Simulation summary

ErNbSi [P4/nmm] by r2SCAN → bulk modulus 113 GPa
CsTaAs2 [C2/c] by r2SCAN → bulk modulus 14 GPa
TiNbAl2 [P4/mmm], 1 + 1 superlattice by r2SCAN → bulk modulus 137 GPa
La3AgIn12 [P4/mmm] by r2SCAN → bulk modulus 54 GPa
BaAgCuSiSe4 [Cc] by r2SCAN → bulk modulus 43 GPa
Pd8Au2Hg [C2/m] by r2SCAN → bulk modulus 169 GPa
In2BPSb2 [I-4m2] by PBEsol → bulk modulus 63 GPa
K4P2S6 [P21/c] by r²SCAN+rVV10 → bulk modulus 18 GPa
Pt3Cu2 [P-3m1] by SevenNet-l3i5 (machine-learned potential) → bulk modulus 191 GPa
Ca2RuSi2 [C2/m] by r2SCAN → bulk modulus 65 GPa
ordered Mn3Ge0.5Si0.5 [P4/mmm] by r2SCAN → bulk modulus 88 GPa
Hf2VGe2 [P4/mbm] by PET-OMat-S (machine-learned potential) → bulk modulus 145 GPa
BaSr2Si6 [R-3] by r2SCAN → bulk modulus 59 GPa
KFeMo2O8 [C2/c] by r²SCAN+U → bulk modulus 28 GPa
Ba2GeSe [Cmcm] by r²SCAN+rVV10 → bulk modulus 35 GPa
MnAs4S7 [C2/m] by r²SCAN+rVV10 → bulk modulus 36 GPa
LaVGe3 [P63/mmc] by r2SCAN → bulk modulus 90 GPa
Ba3SSe2 [C2/c] by PBEsol → bulk modulus 42 GPa
Sc2MgIn [Cmcm] by r2SCAN → bulk modulus 63 GPa
alpha-MgSO4, at 5 GPa by r2SCAN → bulk modulus 104 GPa [observed: MgSO4 (Cmcm): bulk modulus = 64.11 GPa (neutron powder diffraction to 6.4 GPa at room temperature)]
Ca2Fe2O7 [Imma] by r²SCAN+U → bulk modulus 147 GPa
Sr2CN2H2 [P-3m1] by r2SCAN → bulk modulus 49 GPa
SrMoO3(HAsO4)·H2O [C2/c] by r2SCAN → bulk modulus 43 GPa
Y5Ag2Te [I4/mcm] by r2SCAN → bulk modulus 59 GPa